Calculated properties

BEEF-vdW gives CaCu₃Si₂ in C2/m, monoclinic (remark: doubtful: it includes the strain energy of another functional's geometry) a total-energy difference E − E_P6/mmm of -79.44 meV per atom.

DFT-r2SCAN gives ZrZn2 on Si(001) a specific interfacial energy of 0.17 J/m2.

r2SCAN + SOC gives electron carriers in Ag₂W₂O₇ (silver pyrotungstate) in P-1, triclinic a Seebeck coefficient (1e+18 cm⁻³ doping, 600 K) of -702 μV K⁻¹, a Seebeck coefficient (1e+19 cm⁻³ doping, 600 K) of -503 μV K⁻¹, a Seebeck coefficient (1e+20 cm⁻³ doping, 600 K) of -306 μV K⁻¹ and a Seebeck coefficient (1e+21 cm⁻³ doping, 600 K) of -114 μV K⁻¹.

DFT-r2SCAN predicts that Y₅Pd₆ in Cmmm, orthorhombic has a plasma energy ħω_p of 3.61 eV, an RMS Fermi velocity of 4.12 ×10⁵ m/s, an interconnect figure of merit ρλ of 17.7 ×10⁻¹⁶ Ω m², a smallest principal plasma frequency of 3.10 eV, a maximum Drude plasma frequency of 4.33 eV and a resistivity scaling figure of merit ρλ for the best axis of 12.7 ×10⁻¹⁶ Ω m².

r2SCAN+rVV10 gives Gd3CBr5 in P-1 a m_e* of 4.40 m_e.

r2SCAN+U+rVV10 gives Cu₄O₃ in I4₁/amd, tetragonal a highest magnetic moment on any atom of 0.64 μ_B, a saturation magnetization of 0.00 T and a ferromagnetic stabilization energy relative to the lowest competing magnetic order of -19 meV per magnetic atom. Experimentally, it has an ordered moment of 0.46 μB (for Cu, on Cu²⁺, the only magnetic site, by neutron diffraction, on a natural single crystal).

r2SCAN+U gives AgMn(PO₄)₂ in C2/m, monoclinic a silver electric field gradient (V_zz) of 8.66 ×10²¹ V/m², an EFG asymmetry parameter η at the Ag site of 0.70, a manganese electric field gradient (V_zz) of -2.75 ×10²¹ V/m², an EFG asymmetry parameter η at the Mn site of 0.50, a magnitude of the Mn quadrupole coupling constant of 22.0 MHz and a highest pure quadrupole resonance frequency of manganese of 6.31 MHz.

DFT-HSE06 gives V₂CPb in P6₃/mmc, hexagonal an elastic constant C33 of 221.9 GPa, an elastic constant C44 of 61.07 GPa, a Voigt-Reuss-Hill Poisson ratio ν_VRH of 0.310, a longitudinal acoustic velocity (polycrystalline average) of 4.738 km/s, a polycrystalline transverse sound velocity of 2.486 km/s and a Debye temperature from elastic constants of 342.4 K.